First-principles data

crystal	space group	case	theory	average volume per atom [Å³ per atom]	measured
low quartz (SiO2)	-	-	r²SCAN+rVV10	12.3	volume = 12.58 Å³/atom (diffraction)
Ti5Ru	Cmmm, orthorhombic	-	PET-OMat-S (machine-learned potential)	16.4	-
CoCu6	R-3m	-	PBEsol	11.2	-
BiSbSe3	Pnma, orthorhombic	-	r²SCAN+rVV10	29.7	-
ordered PtSi0.75Ge1.25	P-43m, cubic	-	rMS-RPBEl	17.4	-
In4Sb3Bi	P-43m, cubic	-	PBEsol	35.5	-
ordered Ge0.5Si3.5C	P1, triclinic	-	PET-MAD-S 1.6 (machine-learned potential)	16.0	-
chalcopyrite CuInSe2	-	-	MS2	24.4	volume = 24.24 Å³/atom (diffraction)
SnGe5	P2_1/m, monoclinic	-	PBEsol	24.7	-
Ca3Pd	Cmcm	-	r2SCAN	31.7	-
wolframite-type ScTaO4	-	-1.2% uniaxial strain along [010]	PET-MAD-S 1.6 (machine-learned potential)	11.6	-
CaNb2O6	C2/m	+0.5% biaxial strain in the (001) plane	MACE-MPA-0 (machine-learned potential)	14.5	unstrained CaNb2O6 (Pbcn): volume = 12.41 Å³/atom (diffraction)